We ran r²SCAN on PtIrLaGe2 (space group #129) and found that its ωp is 3.93 eV, its vF,rms is 5.72 ×10⁵ m/s, its interconnect figure of merit ρλ is 18.5 ×10⁻¹⁶ Ω m², its min. plasma freq. is 1.85 eV, its maximum plasma energy ħω_p is 4.64 eV and its product of resistivity and electron mean free path along the most favourable axis is 13.3 ×10⁻¹⁶ Ω m².

When P substituting for Bi in SrPd2Bi (space group R-3m) (1 in 8) is calculated with rev-vdW-DF2 (remark: doubtful), the electronic density of states near the Fermi level (within about 0.4 eV) is 0.477 states/eV per atom.

When VCaO2H (space group #123) is calculated with SevenNet-l3i5 (machine-learned potential) (remark: not the ground state; doubtful: it relaxed to a cell whose proportions differ from the given one's by over 8%), the lowest optical phonon frequency at Γ (imaginary shown as negative) is -385.1 cm^-1.

We ran r²SCAN on Ga2PdSrGe (space group #44) and found that its ⟨V_Bader⟩(Sr) is 18.5 Å3, its ⟨V_Bader⟩(Pd) is 22.1 Å3, its ⟨V_Bader⟩(Ga) is 18.6 Å3 and its ⟨V_Bader⟩(Ge) is 22.5 Å3.

We ran HSE on CoNb3P6O24 (space group #1) and found that its maximum absolute local magnetic moment on Co (atomic-sphere integration) is 3.20 Bohr magnetons and its maximum absolute local magnetic moment on O (atomic-sphere integration) is 0.10 Bohr magnetons.

When a LaRh2(100) [Fd-3m]/strontium orthotitanate (001) [I4/mmm] stack is calculated with r2SCAN+rVV10, the minimum interfacial distance is 2.07 Å and the interface dipole is 2.36 eV.

We ran r2SCAN with hybrid band edges on amorphous Y0.6Mg0.4O1.3 on GaN (remark: a learned potential made the glass; this method failed a lab check: barrier for electrons) and found that its electron injection barrier is 1.353 eV.

We ran r²SCAN on Be5Pd (space group #216) and found that its bulk modulus K is 152 GPa.

When CuCoSc3 (space group #69) is calculated with r²SCAN, the shortest Cu–Cu bond length is 2.31 Å and the distance between the nearest scandium and cobalt atoms is 2.63 Å.

We ran r²SCAN on K2[B(OH)3](C4H2O4) (space group #19) and found that its formation enthalpy is -1.28 eV atom⁻¹.

When hexagonal CrSi2 is calculated with r²SCAN, the direction-averaged coefficient of linear thermal expansion (CLTE) at 300 K is 7.5 10⁻⁶/K, the average linear thermal expansion coefficient between 300 and 1000 K is 8.7 10⁻⁶/K, the mean linear CTE at 300 K (full QHA) is 7.7 10⁻⁶/K, the average Gruneisen parameter at 300 K is 1.65, the thermal pressure slope αV·KT at 300 K is 4.7 MPa/K and the volumetric expansion from zero-point vibrations relative to the static lattice is 0.66 % of volume. Experiment gives CrSi2 (P6222) a linear thermal expansion coefficient of 13 10⁻⁶/K (hexagonal) and a Grüneisen parameter of 2 (295 K, approximate).

We ran r²SCAN on a Cd dopant on a Ga site (CdGa) in GaPtIrMn (space group #119) (substitution level 1/8) and found that its a is 4.058 Å, its c lattice constant is 6.989 Å, its mean distance between the dopant and its 12 nearest neighbours is 2.784 Å and its relative change in volume per atom is 1.082 %.

When wurtzite CuH is calculated with r2SCAN+rVV10, the C33 is 173 GPa, the C44 is 37.7 GPa and the C66 is 36.6 GPa.

We ran r²SCAN on CaAg2C2O6 (space group R-3) and found that its computed largest gap near EF is 1.955 eV and its computed highest occupied to lowest unoccupied eigenvalue gap is 1.955 eV.

When Sr3Tl2O6 (space group #55) is calculated with HSE, the computed energy gap is 1.83 eV.

We ran HSE06+BSE on HgAcO6I (space group #149) and found that its exciton binding energy (lowest direct state) is 0.612 eV.

We ran r2SCAN+rVV10 on a TiRu(100) [Pm-3m]/Ba2PdF6(100) [Cmce] stack and found that its minimum interfacial distance is 1.93 Å and its interface dipole is -0.862 eV.

When TiCl3 (space group #144) is calculated with r2SCAN+U+rVV10 shifted to the HSE06 gap, the computed absorption edge offset above Eg is 0.05 eV, the direct absorption edge (α = 10 μm⁻¹) is 4.59 eV, the direct contribution to the absorption coefficient at 589 nm is 0.00 per μm and the ideal solar cell efficiency η (thickness L = 0.5 μm, direct absorption) is 3.8 %.

When Rb2BiNbO6 (space group P4mm) is calculated with HSE, the computed energy gap is 0.78 eV.

We ran r²SCAN on TaTi2ScN4 (space group #10) and found that its scandium 3d density of states at the Fermi energy per eV per scandium atom is 0.25, its titanium 3d density of states at the Fermi energy per eV per titanium atom is 0.87, its tantalum 5d density of states at the Fermi energy per eV per tantalum atom is 0.55 and its nitrogen 2p density of states at the Fermi energy per eV per nitrogen atom is 0.11.

We ran r2SCAN+rVV10 on amorphous Ge13Sb9Te71Se7 (remark: a learned potential made the glass; this method failed its lab check; its conductivities tend to be low) and found that its 100 K thermal conductivity by the Allen-Feldman (AF) method is 0.125 W/m·K, its 150 K thermal conductivity by the Allen-Feldman (AF) method is 0.129 W/m·K, its 200 K thermal conductivity by the Allen-Feldman (AF) method is 0.130 W/m·K, its 250 K thermal conductivity by the Allen-Feldman (AF) method is 0.131 W/m·K, its 400 K thermal conductivity by the Allen-Feldman (AF) method is 0.132 W/m·K and its 500 K thermal conductivity by the Allen-Feldman (AF) method is 0.132 W/m·K.

When PNO2F6 (space group #65) is calculated with HSE06+BSE, the exciton binding energy (lowest direct state) is 2.943 eV and the energy of the first bright exciton is 3.790 eV.

We ran r²SCAN on PtNiHfMg (space group #216) and found that its imaginary part of the interband dielectric function at 0.5 eV is 176, its imaginary part of the interband dielectric function at 0.75 eV is 81, its imaginary part of the interband dielectric function at 1 eV is 27, its imaginary part of the interband dielectric function at 1.25 eV is 12, its imaginary part of the interband dielectric function at 1.5 eV is 8.1 and its imaginary part of the interband dielectric function at 2 eV is 8.5.

We ran r²SCAN on RuAs (space group Pnma) and found that its magnetic moment is 0.00 Bohr magnetons per atom.